scheelite-type F4SrZn by HSE → mean atomic volume 15 A^3/atom [observed: volume = 14.42 Å³/atom (diffraction)]
La2O2Te (I4/mmm, No. 139) by r²SCAN → enthalpy of formation -3.3 eV/atom